DFT results

* UY₆O₁₂ (space group R3̄, rhombohedral), at 600 K: r²SCAN frequency at which the normalised accumulated lattice thermal conductivity reaches 50% 60 cm-1, frequency at which the normalised accumulated lattice thermal conductivity reaches 90% 225 cm-1
* Cs₂FeO₄ (cesium ferrate) (space group Pnma, orthorhombic): HSE ε∞ 2.90, n 1.70, optical birefringence 0.014, reflectivity below the band gap 0.068, electronic dipole polarizability 13.6 Å³ per formula unit
* Pd₃Mg₉La (space group C2/m, monoclinic): r²SCAN cell volume per atom 20.5 A^3/atom
* CuBiCaSe₃ (space group P2₁/m, monoclinic): HSE computed bandgap energy 1.70 eV
* Sr₆SbP₃ (space group P2₁/m, monoclinic), n-type carriers: r²SCAN + SOC (remark: The undoped crystal's own electrons and holes change the coefficient by 10 μV/K or more up to 10¹⁸ per cm³ at 900 K, and the second set's often at heavier doping and lower temperature too. Those values hang on the gap, and on giving electrons and holes the same relaxation time. r2SCAN usually makes a gap too narrow. HSE06 gives these bands a gap of 1.28 eV) 900 K Seebeck coefficient when doped to 1e+18 carriers per cubic centimeter -558 uV/K, 900 K Seebeck coefficient when doped to 1e+19 carriers per cubic centimeter -513 uV/K, 900 K Seebeck coefficient when doped to 1e+20 carriers per cubic centimeter -320 uV/K, 900 K Seebeck coefficient when doped to 1e+21 carriers per cubic centimeter -134 uV/K
* VNb2 (space group P-3m1): GGA-PBEsol minimum optical phonon frequency ω_min at the Γ point (imaginary modes negative) 130.7 cm-1, phonon contribution to the basal-plane electrical resistivity at 300 K 32.27 μΩ-cm, 300 K lattice-scattering resistivity along c 29.05 μΩ-cm, EPC constant λ 1.335, electron MFP at 300 K 1.823 nm
* CuLa₃O₆ (space group P2/m, monoclinic): HSE computed smallest direct gap 2.61 eV, computed band gap including spin-orbit coupling 2.34 eV
* Fe3Pt (space group Pmmm): r²SCAN slope of ln(magnetic moment) vs. ln(volume) 0.42, bulk modulus of elasticity 189 GPa
* beta-iron selenide (space group P4/nmm, tetragonal): r²SCANh Debye temperature θD 196 K [measured: Debye temperature = 200 K (roughly, from the speeds of sound, on a single crystal)]
* PaBaRb₂Se₄ (space group P2/m, monoclinic): r²SCAN+rVV10 average Bader charge of Rb 0.79 e, average Bader charge of Ba 1.42 e, average Bader charge of Pa 2.12 e, average Bader charge of Se -1.28 e
* Ga₂Rh₃Ta (space group P4/mmm, tetragonal): r²SCAN reflectivity (450 nm) 49 %, reflectivity (550 nm) 57 %, reflectivity (633 nm) 56 %, reflectivity (650 nm) 55 %
* VBa₂Se₅ (space group Cm, monoclinic): r²SCAN+rVV10 mean Ba Bader volume 27.9 Å^3, mean V Bader volume 10.3 Å^3, mean Se Bader volume 33.7 Å^3
* rock-salt TaC (space group Fm-3m), +1.6% biaxial strain in the (110) plane: rev-vdW-DF2 computed bandgap energy 0.00 eV
* Re₂RbO₂F₉ (space group P2/c, monoclinic): r²SCAN+rVV10 average Bader charge of Rb 0.94 e, average Bader charge of Re 3.07 e, average Bader charge of O -0.68 e, average Bader charge of F -0.64 e
* HgSnBi2 (space group I-42d): r²SCAN electronic density of states near the Fermi level (within about 0.4 eV) 0.189 states/eV per atom
* In₁₂ZnMg₆ (space group R3̄, rhombohedral): r²SCAN crystal density 5.80 g/cm^3
* Bi3TiNbO9 (space group P21): r²SCAN shear modulus μ 53.6 GPa, Young's modulus 130 GPa, Poisson's coefficient ν 0.21, crystal density 8.11 g/cm^3, bulk modulus of elasticity 73.2 GPa, universal anisotropy factor AU 0.41
* Al₂V₅C₃ (space group R3̄m, rhombohedral): r²SCAN elastic constant C11 394 GPa, elastic constant C12 84.2 GPa, elastic constant C13 118 GPa, elastic constant C33 366 GPa, elastic constant C44 165 GPa, elastic constant C14 -1.4 GPa
* Mg(0001) on SiC(10−10) (4H structure): r²SCAN+rVV10 interfacial separation 1.49 angstrom
* IrCsO₄ (space group C2/c, monoclinic): r²SCAN ΔEf -1.00 eV per atom
* HfTa4Fe5 (space group P4/mmm): r²SCAN average Bader charge of Hf 1.27 e, average Bader charge of Ta 0.84 e, average Bader charge of Fe -0.93 e
* YTe₂(001) slab (space group P4/nmm, tetragonal), top layer half a plane of Te, then Y: r²SCAN+rVV10 isotropic surface stress f (tensile positive) 2.6 N/m
* Sc₃Te₂Se₂ (space group C2/m, monoclinic), spin-orbit: if heavy: the bands' velocities (r²SCAN, with PBEsol's spin-orbit correction) ħω_p (r2SCAN, incl. any SOC correction) 1.96 eV
* ZnCaO₂(010) slab (space group Pna2₁, orthorhombic), top layer O, then CaZn, O and CaZnO, from the bulk band edges: HSE CBM depth below vacuum 1.81 eV
* Ag₂ScY₃ (space group P4/mmm, tetragonal): r²SCAN plasma energy 2.98 eV, r.m.s. Fermi speed 3.38 ×10⁵ m/s, ρ·λ 21.0 ×10⁻¹⁶ Ω m², minimum unscreened plasma frequency 1.33 eV, largest intraband plasma frequency 3.53 eV, best-axis ρλ 15.2 ×10⁻¹⁶ Ω m²
* MnN (space group P4/mmm): r²SCAN cell volume per atom 10.3 A^3/atom
* YLa₃O₆(213̄4) slab (space group R3̄, rhombohedral): r²SCAN surface ionization potential (IP) 4.26 eV
* Th₂N₂Te (space group I4/mmm, tetragonal): r²SCAN EFG Vzz (Th) 34.8 ×10²¹ V/m², electric field gradient asymmetry η at the thorium nucleus 0.00, absolute value of the nuclear quadrupole coupling constant of thorium 2619 MHz, highest-frequency Th NQR line 786 MHz, EFG Vzz (N) 0.70 ×10²¹ V/m², electric field gradient asymmetry η at the nitrogen nucleus 0.00
* Li2P2Se6 (space group C2/m): r²SCAN nearest-neighbour P–Se distance 2.14 angstrom, nearest-neighbour Li–Se distance 2.70 angstrom
* NaSnHPO₄F (space group Pnma, orthorhombic): r²SCAN+rVV10 nearest-neighbour H–O distance 0.98 angstrom, nearest-neighbour P–O distance 1.51 angstrom, nearest-neighbour Sn–F distance 2.04 angstrom, nearest-neighbour Na–F distance 2.23 angstrom
* Ni3Sn-type Pt₃U: r²SCAN unsigned on-site spin magnetic moment (U, w/ SOC) 1.49 μB, net spin moment μS from a spin-orbit calculation 1.50 μB per formula unit
* AlInSe₂ (space group Cm, monoclinic): r²SCAN+rVV10 shifted to the HSE06 gap n(0) 2.96, ε∞ 8.75, RI at 589 nm 3.23, long-wavelength birefringence 0.382, birefringence at 589 nm 0.059, direct absorption edge (α = 1 μm⁻¹) 1.41 eV